Calculated properties

Task: estimate the r²SCAN result for monoclinic KCsSb2O4 (space group C2, #5).
Answer: n(Sb 5p) per atom summed over filled states 1.7, barycentre of the filled part of the Sb 5p band referenced to the valence band edge Ev -3.28 eV, n(O 2p) per atom summed over filled states 5.1 and barycentre of the filled part of the O 2p band referenced to the valence band edge Ev -2.73 eV

Task: estimate the r²SCAN result for rhombohedral Sc3Mg2BiS8 (space group R-3m, #166).
Answer: ΔEf -1.7 eV per atom

Task: estimate the GGA-PBEsol result for tetragonal Ir6WTi (space group P4/mmm, #123).
Answer: resistivity ρ at 300 K 9 μΩ cm

Q: What does r²SCAN give for orthorhombic AlNi2B2 (space group Cmmm, #65)?
A: The ΔEf is -0.2 eV per atom.

Task: estimate the r2SCAN with spin–orbit coupling result for monoclinic SnGaBa2P (space group P2_1/m, #11) (remark: The undoped crystal's own electrons and holes change the coefficient by 10 μV/K or more up to 10¹⁹ per cm³ at 300 K, up to 10²⁰ at 600 K and up to 10²⁰ at 900 K, and the second set's often at heavier doping and lower temperature too. Those values hang on the gap, and on giving electrons and holes the same relaxation time. r2SCAN usually makes a gap too narrow. HSE06 gives these bands a gap of 0.25 eV).
Answer: intrinsic Seebeck coefficient at 300 K with DOS scattering 133 μV K⁻¹, intrinsic Seebeck coefficient at 600 K with DOS scattering 100 μV K⁻¹ and intrinsic Seebeck coefficient at 900 K with DOS scattering 82 μV K⁻¹

Task: estimate the r²SCAN result for LaMgZnGe2 (space group I-4m2).
Answer: B0 71 GPa

Task: estimate the r²SCAN result for hexagonal Ru3SrBa4O12 (space group P6_3mc, #186).
Answer: mean net atomic charge of Ba from Bader analysis 1.61 e, mean net atomic charge of Sr from Bader analysis 1.58 e, mean net atomic charge of Ru from Bader analysis 1.97 e and mean net atomic charge of O from Bader analysis -1.16 e

As measured, In2S3 (I41/amd) has a bulk modulus of 63 GPa (powder, high-pressure X-ray diffraction).
Task: estimate the r2SCAN+rVV10 result for orthorhombic indium sulfide (space group Imm2, #44).
Answer: B0 30 GPa

As measured, VN (NaCl type, Fm-3m) has a band gap of 0 eV (a metal, no gap).
Task: estimate the HSE result for WC-type vanadium nitride.
Answer: calculated band gap 0.0 eV

Task: estimate the r²SCAN result for tetragonal ordered Sr0.2Ca0.8Pd (space group P4/mmm, #123).
Answer: unscreened Drude ħω_p 4.02 eV, minimum Drude plasma frequency over polarization directions 3.94 eV, ħω of the lowest plasmon 9.71 eV, plasmonic figure of merit −ε′/ε″ at 633 nm 1.3, absorptance averaged over the solar spectrum in the opaque limit 33 % and visible light transmittance of a 10 nm film 47 %

Task: estimate the PBEsol+DMFT result for tetragonal Fe2SrSe4 (space group I4/m, #87) (+2.4% biaxial strain in the (001) plane, other dimensions held).
Answer: largest paramagnetic-state d-shell local moment at long times 1.189 Bohr magnetons, largest unscreened (instantaneous) d-shell local moment 2.126 Bohr magnetons and m*/m_band 2.491

Q: What does r²SCAN give for the (001) facet of tetragonal Bi2Pd?
A: The WF is 3.8 eV.

Q: What does HSE06 with spin–orbit coupling give for free carriers (electrons) in wittichenite-type Cu3SbS3?
A: The Seebeck coefficient (1e+18 cm⁻³ doping, 600 K) is -677 μV K⁻¹, the Seebeck coefficient (1e+19 cm⁻³ doping, 600 K) is -479 μV K⁻¹, the Seebeck coefficient (1e+20 cm⁻³ doping, 600 K) is -282 μV K⁻¹ and the Seebeck coefficient (1e+21 cm⁻³ doping, 600 K) is -104 μV K⁻¹.

Q: What does r²SCAN give for rhombohedral ordered Ga1.5Al0.5O3 (space group R-3, #148)?
A: The G is 115 GPa and the Young modulus is 296 GPa.

Task: estimate the r2SCAN+U+rVV10 result for trigonal Mn2PbCl6 (space group P-31m, #162).
Answer: net spin moment 0.0 Bohr magnetons per atom

Task: estimate the r2SCAN+rVV10 result for AlN(11-20) [P6_3mc]/ScAl3N4(010) [Cm] [wurtzite (11-20)].
Answer: work of separation (WoS) 4.63 J/m2, closest atomic contact across the interface 1.87 Å and potential step due to the interface dipole 0.89 eV

Task: estimate the r²SCAN result for orthorhombic Al2Ag2CuCa (space group Cmmm, #65).
Answer: ħω_p 5.24 eV, RMS Fermi velocity 7.78 ×10⁵ m/s, bulk resistivity × electron mean free path 15.7 ×10⁻¹⁶ Ω m², lowest Drude plasma frequency 4.07 eV, highest plasma frequency ωp in any direction 6.45 eV and best-axis ρλ 11.8 ×10⁻¹⁶ Ω m²

Task: estimate the r²SCAN result for orthorhombic TcWTi (space group Cmcm, #63).
Answer: total DOS at the Fermi energy calculated with SOC 0.41 per eV per atom

Task: estimate the HSE result for the (001) facet of tetragonal ordered Mg0.2Hg0.8S (space group I-4m2, #119) (terminated by a half-occupied layer of Hg over S, Hg, S, Hg, S and Hg, from the bulk band edges).
Answer: valence band maximum below the vacuum level 6.0 eV

Q: What does DFT-LDA give for Ag2PbHfO4 (space group P-6m2)?
A: The calculated band gap is 0.2 eV.

Task: estimate the r²SCAN result for MoRhPdPt (space group P4mm).
Answer: G 108 GPa, Young modulus 282 GPa, negative ratio of transverse to axial strain 0.31, mass per unit volume 14 g/cc, hydrostatic bulk modulus 242 GPa and elastic anisotropy (universal index) 0.47

Q: What does r²SCAN give for orthorhombic ordered ZnGa0.5Al2.5 (space group Cmcm, #63)?
A: The ΔEf is 0.1 eV per atom.

Q: What does r²SCAN give for tetragonal PtTaZr2 (space group P4/mmm, #123)?
A: The C11 is 190 GPa, the C12 is 179 GPa, the C13 is 126 GPa, the C33 is 194 GPa, the C44 is 71.3 GPa and the C66 is 68.5 GPa.

Q: What does r2SCAN+rVV10 shifted to the HSE06 gap give for hexagonal InLaS2 (space group P6_3/mmc, #194)?
A: The calculated blueshift of the absorption onset from the bandgap is 0.70 eV, the absorption threshold for vertical transitions at α = 10 μm⁻¹ is 2.95 eV, the direct optical absorption coefficient α at λ = 589 nm is 0.00 per μm and the ideal solar cell efficiency for a 0.5 μm thick absorber with direct absorption only is 6.8 %.

Q: What does r2SCAN+U give for orthorhombic cobalt(III) oxide (space group Pbca, #61)?
A: The B0 is 279 GPa.

Q: What does r²SCAN give for monoclinic SnMnCu2Se2S2 (space group C2, #5) (at 300 K)?
A: The lattice contribution to the thermal conductivity is 4.7 W/(m K), the lattice contribution to thermal conductivity in the isotopically pure limit is 4.7 W/(m K), the κL at 100 nm grain size is 2.1 W/(m K), the phonon thermal diffusivity is 2.7 mm²/s, the constant-volume volumetric heat capacity ρc_v is 1.77 MJ/(m³ K) and the anharmonic linewidth/frequency (heat-capacity-weighted, %) is 3.1.

Task: estimate the r2SCAN+U shifted to the HSE06 gap result for tetragonal VScLiF6 (space group P4_2nm, #102).
Answer: absorption threshold for vertical transitions at α = 1 μm⁻¹ 3.92 eV, calculated blueshift of the absorption onset from the bandgap 0.21 eV, absorption threshold for vertical transitions at α = 10 μm⁻¹ 3.97 eV, direct optical absorption coefficient α at λ = 589 nm 0.00 per μm and ideal solar cell efficiency for a 0.5 μm thick absorber with direct absorption only 0.1 %

Q: What does r²SCAN give for tetragonal Hg3Ca4Sb (space group I4/mmm, #139)?
A: The real part of the relative permittivity at 633 nm is -9.5 and the imaginary part of the dielectric function at 633 nm is 14.

Q: What does HSE06 with spin–orbit coupling give for free carriers (electrons) in orthorhombic Lu2BaO4 (space group Pnma, #62)?
A: The Seebeck coefficient (1e+18 cm⁻³ doping, 600 K) is -531 μV K⁻¹, the Seebeck coefficient (1e+19 cm⁻³ doping, 600 K) is -334 μV K⁻¹, the Seebeck coefficient (1e+20 cm⁻³ doping, 600 K) is -153 μV K⁻¹ and the Seebeck coefficient (1e+21 cm⁻³ doping, 600 K) is -40 μV K⁻¹.

Q: What does r²SCAN give for tetragonal ZnRu4Zr5 (space group P4/mmm, #123) (remark: metallic, and in good metals electrons carry most of the heat)?
A: The K/G is 2.11, the longitudinal wave speed cL is 5.64 km s⁻¹, the transverse speed of sound is 3.04 km s⁻¹, the vm is 3.40 km s⁻¹, the Debye temperature θD is 389 K and the minimum lattice thermal conductivity κ_min is 0.97 W/(m K).

Task: estimate the PBEsol+DMFT result for a slab model of the (110) surface of AlCoVTi (about 8 Å thick).
Answer: largest paramagnetic-state d-shell local moment at long times 2.748 Bohr magnetons and largest unscreened (instantaneous) d-shell local moment 3.098 Bohr magnetons

Q: What does r2SCAN+rVV10 give for Pm-3m ZrRu(110) on P63/m Si3N4(10-10) (remark: this method failed a lab check: work of separation)?
A: The work of separation (WoS) is 3.54 J/m2.